Calculated properties

Crystal & Space group & expt. & Theory & Result \\
\hline
Rb2Mg2S3 & C2/m & - & r2SCAN+rVV10 & rigidity modulus 15.6 GPa; Young's modulus 40.3 GPa; ν 0.29; density ρ 2.76 g cm⁻³; bulk modulus 31.4 GPa; A^U 0.84 \\
Tl2VO3 & P2_1/m, monoclinic & - & r2SCAN+U & rigidity modulus 14 GPa; Young's modulus 37 GPa \\
TiFeSi2 & Pbam, orthorhombic & - & r²SCAN & rigidity modulus 118 GPa; Young's modulus 286 GPa; ν 0.21; density ρ 5.19 g cm⁻³; bulk modulus 165 GPa; A^U 0.04 \\
Y2AuIn8 & P4/mmm & - & r²SCAN & rigidity modulus 21.1 GPa; Young's modulus 56.8 GPa; ν 0.35; density ρ 7.96 g cm⁻³; bulk modulus 62.1 GPa; A^U 0.25 \\
Ba2MgPd4Ga3 & P-4m2, tetragonal & - & r²SCAN & rigidity modulus 19.8 GPa; Young's modulus 54.2 GPa; ν 0.37; density ρ 7.15 g cm⁻³; bulk modulus 69.9 GPa; A^U 0.74 \\
MnGa3As4 & I-42m, tetragonal & - & r²SCAN & rigidity modulus 22 GPa; Young's modulus 58 GPa \\
Zn3Ni3(AsO4)4 & P2_1/c, monoclinic & - & r2SCAN+U & rigidity modulus 38 GPa; Young's modulus 97 GPa \\
Mn5Sn & P-62m & - & r²SCAN & rigidity modulus 51 GPa; Young's modulus 125 GPa \\
Tl15Sr16AuBr32Cl16 & Cm, monoclinic & - & r2SCAN+rVV10 & rigidity modulus 9 GPa; Young's modulus 24 GPa \\
Sr2PdPtIn4 & Amm2, orthorhombic & - & r²SCAN & rigidity modulus 27.5 GPa; Young's modulus 70.7 GPa; ν 0.29; density ρ 7.89 g cm⁻³; bulk modulus 52.3 GPa; A^U 0.88 \\
Nb5SnB2 & I4/mcm, tetragonal & - & r²SCAN & rigidity modulus 119 GPa; Young's modulus 298 GPa; ν 0.25; density ρ 8.15 g cm⁻³; bulk modulus 197 GPa; A^U 0.23 \\
SbAsTeSe2 & R3m & - & r2SCAN+rVV10 & rigidity modulus 23.4 GPa; Young's modulus 57.9 GPa; ν 0.23; density ρ 5.97 g cm⁻³; bulk modulus 32.1 GPa; A^U 1.8 \\
Sr4Cu2O7 & P2_1/c, monoclinic & - & r2SCAN+U & rigidity modulus 59 GPa; Young's modulus 150 GPa \\
Ag4TeO5 & P-1, triclinic & - & r²SCAN & rigidity modulus 15 GPa; Young's modulus 41 GPa \\
FeGa5 & I4/mcm, tetragonal & - & r²SCAN & rigidity modulus 42.2 GPa; Young's modulus 108 GPa; ν 0.28; density ρ 7.00 g cm⁻³; bulk modulus 81.9 GPa; A^U 0.41 \\
SrZnSn(PO4)2 & P-1, triclinic & - & r²SCAN & rigidity modulus 25.5 GPa; Young's modulus 63.9 GPa; ν 0.25; density ρ 4.11 g cm⁻³; bulk modulus 38.1 GPa; A^U 1.2 \\
Mg6AlO8 & Fm-3m & - & r²SCAN & rigidity modulus 89 GPa; Young's modulus 224 GPa \\
icosahedral boron arsenide (B6As) & - & density = 3.58 g/cm³ (rhombohedral), bulk modulus = 150 GPa (powder, 300 K, synchrotron X-ray diffraction in a diamond anvil cell) & r²SCAN & rigidity modulus 184 GPa; Young's modulus 418 GPa; ν 0.14; density ρ 3.60 g cm⁻³; bulk modulus 190 GPa; A^U 0.03 \\
SrPtIn2 & Cmcm & - & r²SCAN & rigidity modulus 30.2 GPa; Young's modulus 77.7 GPa; ν 0.28; density ρ 8.66 g cm⁻³; bulk modulus 57.0 GPa; A^U 0.72 \\
Hf4InGaN2 & P-6m2, hexagonal & - & r²SCAN & rigidity modulus 105 GPa; Young's modulus 261 GPa; ν 0.24; density ρ 12 g cm⁻³; bulk modulus 164 GPa; A^U 0.07 \\
AgMgInTe3 & Cm, monoclinic & - & r²SCAN & rigidity modulus 13 GPa; Young's modulus 36 GPa \\
ludwigite-type Ni5HfO4(BO3)2 & - & - & r2SCAN+U & rigidity modulus 71 GPa; Young's modulus 188 GPa \\
dolomite-type MgCd(CO3)2 & - & - & r²SCAN & rigidity modulus 51.5 GPa; Young's modulus 134 GPa; ν 0.30; density ρ 4.14 g cm⁻³; bulk modulus 106 GPa; A^U 0.99 \\
Sr2La4Sb3N2 & I4/mmm, tetragonal & - & r2SCAN+rVV10 & rigidity modulus 32.1 GPa; Young's modulus 81.7 GPa; ν 0.27; density ρ 5.75 g cm⁻³; bulk modulus 59.2 GPa; A^U 0.27 \\
zinc monoantimonide & P2_1/c, monoclinic & ZnSb (Pbca): shear modulus = 30.6 GPa (polycrystal, 295 K, from ultrasonic speeds and density), Young's modulus = 80.6 GPa (single crystal, 300 K, Hill average of ultrasonic elastic constants), Poisson's ratio = 0.253 (single crystal, 300 K, Hill average of ultrasonic elastic constants), density = 6.33 g/cm³ (300 K), bulk modulus = 54.8 GPa (roughly, at 300 K, from ultrasonic elastic constants) & r2SCAN+rVV10 & rigidity modulus 31.1 GPa; Young's modulus 77.4 GPa; ν 0.24; density ρ 6.18 g cm⁻³; bulk modulus 49.3 GPa; A^U 0.93 \\
CoIr2 & C2/m & - & r²SCAN & rigidity modulus 146 GPa; Young's modulus 379 GPa; ν 0.29; density ρ 18.5 g cm⁻³; bulk modulus 305 GPa; A^U 0.14 \\
LaCoC & P2_1/c, monoclinic & - & r²SCAN & rigidity modulus 44.0 GPa; Young's modulus 118 GPa; ν 0.34; density ρ 7.46 g cm⁻³; bulk modulus 111 GPa; A^U 1.7 \\
Zr2Al3 & Fdd2 & - & r²SCAN & rigidity modulus 76 GPa; Young's modulus 187 GPa \\
K3Ni2O4 & Cmcm, orthorhombic & - & r2SCAN+U & rigidity modulus 21 GPa; Young's modulus 54 GPa \\
Rb7InBr4F4 & R3m, rhombohedral & - & r²SCAN & rigidity modulus 9 GPa; Young's modulus 22 GPa \\
CsCuC2 & P42/mmc & - & r²SCAN & rigidity modulus 11.9 GPa; Young's modulus 31.6 GPa; ν 0.32; density ρ 3.27 g cm⁻³; bulk modulus 19.2 GPa; A^U 33 \\
Sc2(HPO3)3 & P63/m & - & r²SCAN & rigidity modulus 14.4 GPa; Young's modulus 34.7 GPa; ν 0.21; density ρ 2.34 g cm⁻³; bulk modulus 16.1 GPa; A^U 4.3 \\